3C-SiC (F-43m): calculated and measured properties

### Electronic dielectric constant
| source | value | notes |
|---|---|---|
| expt. | 6.52 | - |
| expt. | 6.38 | 3C, 298 K |
| expt. | 6.5 | 3C |
| expt. | 6.49 | 3C (beta, cubic zinc blende), visible/NIR optical measurements |
| AK13 | 6.386 | calculated |
| r²SCAN with independent particles and HSE06's gap, on the r²SCAN structure | 6.12 | calculated |
| LDA | 6.966 | calculated |
| r²SCAN with independent particles and G0W0's gap, on the r²SCAN structure | 5.96 | calculated |
| PBE | 7 | calculated |
| r2SCAN | 6.52 | calculated |
| r²SCANh | 6.28 | calculated |
| r²SCAN+D4 | 6.504 | calculated |
| PBEsol | 7.057 | calculated |
| PBE0 | 6.27 | calculated |
| HSE06, on the structure from r²SCANh | 6.37 | calculated |
| HSE06 | 6.37 | calculated |
| r²SCAN with independent particles and r²SCAN's gap, on the r²SCAN structure | 6.54 | calculated |
| BLYP | 6.78 | calculated |

### Electron mass
| source | value | notes |
|---|---|---|
| expt. | 0.31 m_e | zincblende |
| expt. | 0.32 m_e | 3C, conductivity |
| HSE06 | 0.283 m_e | calculated |
| TASK | 0.273 m_e | calculated |
| r2SCAN | 0.289 m_e | calculated |
| AM05 | 0.287 m_e | calculated |
| rev-vdW-DF2 | 0.296 m_e | calculated |
| GLLB-SC | 0.303 m_e | calculated |
| mBJ | 0.321 m_e | calculated |
| PBEsol+D3 | 0.29 m_e | calculated |
| LDA | 0.293 m_e | calculated |
| WC+SOC | 0.288 m_e | calculated |
| PBE+D3(BJ) | 0.286 m_e | calculated |
| PBE+D3 | 0.294 m_e | calculated |
| PBEsol | 0.288 m_e | calculated |
| PBE | 0.294 m_e | calculated |

### Formation energy
| source | value | notes |
|---|---|---|
| expt. | -65.3 kJ/mol, or -0.338 eV/atom | formation enthalpy, β, cubic, 298 K |
| expt. | -62.7 kJ/mol, or -0.325 eV/atom | formation enthalpy, 3C, 298 K |
| expt. | -64 kJ/mol, or -0.332 eV/atom | formation enthalpy, 3C |
| LDA | -0.266 eV/atom | calculated |
| optB88-vdW | -0.284 eV/atom | calculated |
| SevenNet-l3i5+D3(BJ) (machine-learned potential) | -0.317 eV/atom | calculated |
| AM05 | -0.261 eV/atom | calculated |
| r²SCAN+D3(BJ) | -0.384 eV/atom | calculated |
| PBE | -0.271 eV/atom | calculated |
| rSCAN | -0.356 eV/atom | calculated |
| r2SCAN | -0.299 eV/atom | calculated |
| PBE+D3(BJ) | -0.32 eV/atom | calculated |
| the RPA on formation and cohesion (on r²SCAN's orbitals) | -0.35 eV/atom | calculated |
| PBEsol | -0.272 eV/atom | calculated |
| PBE+D3 | -0.277 eV/atom | calculated |
| OFR2 | -0.258 eV/atom | calculated |
| HSE06 | -0.275 eV/atom | calculated |

### Heat capacity at 300 K
| source | value | notes |
|---|---|---|
| expt. | 28 J/(mol K) | heat capacity, beta, CVD |
| PET-OMAD-S (machine-learned potential) | 27.46 J/(K mol SiC) | calculated |
| r²SCAN, quasi-harmonic to first order, at constant pressure, with the electrons' part, if any | 26.8 J/(K mol SiC) | calculated |
| PBE | 27.58 J/(K mol SiC) | calculated |
| PBEsol | 27.3 J/(K mol SiC) | calculated |
| r2SCAN | 26.64 J/(K mol SiC) | calculated |

### Shear modulus
| source | value | notes |
|---|---|---|
| expt. | 192 GPa | zinc blende (3C, beta), quoted earlier experiment |
| expt. | 168 GPa | β, single crystal, unrelaxed, resolved on {111}<110> slip system, from measured elastic constants |
| expt. | 186 GPa | β |
| PET-MAD-S 1.6+D3(BJ) (machine-learned potential) | 174.2 GPa | calculated |
| r²SCAN+D4 | 205 GPa | calculated |
| PBE+D3 | 190.4 GPa | calculated |
| PBEsol+D3 | 187.7 GPa | calculated |
| PBE0 | 202 GPa | calculated |
| PBEsol | 187.1 GPa | calculated |
| HSE06 | 202 GPa | calculated |
| rVV10 | 189 GPa | calculated |
| r2SCAN | 203 GPa | calculated |
| revPBE | 188 GPa | calculated |
| MACE-MPA-0 (machine-learned potential) | 159 GPa | calculated |
| PBE | 186.9 GPa | calculated |
| LDA | 192.2 GPa | calculated |
| r²SCAN0 | 213 GPa | calculated |

### Electron mobility at 300 K
| source | value | notes |
|---|---|---|
| expt. | 0.1 m²/(V s), or 1000 cm²/(V s) | β, 300 K, intrinsic |
| expt. | 950 cm²/(V s) | zincblende, 298 K |
| expt. | 800 cm²/(V s) | 295 K, Hall mobility |
| expt. | 980 cm²/(V s) | 3C, 300 K |
| PBEsol on HSE06 bands + SOC | 2053 cm²/(V s) | calculated |

### Highest zone-center phonon (calculated without LO-TO splitting)
| source | value | notes |
|---|---|---|
| expt. | 797.5 cm⁻¹ | 3C (zinc blende), 292 K, FTIR reflectance |
| HSE06 | 810 cm⁻¹ | calculated |
| r2SCAN | 798.4 cm⁻¹ | calculated |
| LDA | 798.4 cm⁻¹ | calculated |
| PBEsol | 787 cm⁻¹ | calculated |
| Vashishta (force field) | 892.4 cm⁻¹ | calculated |
| non-SCC DFTB (tight binding) | 751 cm⁻¹ | calculated |
| B3LYP | 793 cm⁻¹ | calculated |
| PBE+D3(BJ) | 795.1 cm⁻¹ | calculated |
| PBE0 | 811 cm⁻¹ | calculated |
| PET-OMAD-S+D3(BJ) (machine-learned potential) | 797.3 cm⁻¹ | calculated |
| revPBE | 762.7 cm⁻¹ | calculated |
| r²SCAN0 | 822 cm⁻¹ | calculated |
| PBE | 775.2 cm⁻¹ | calculated |
| PBE+D3 | 784 cm⁻¹ | calculated |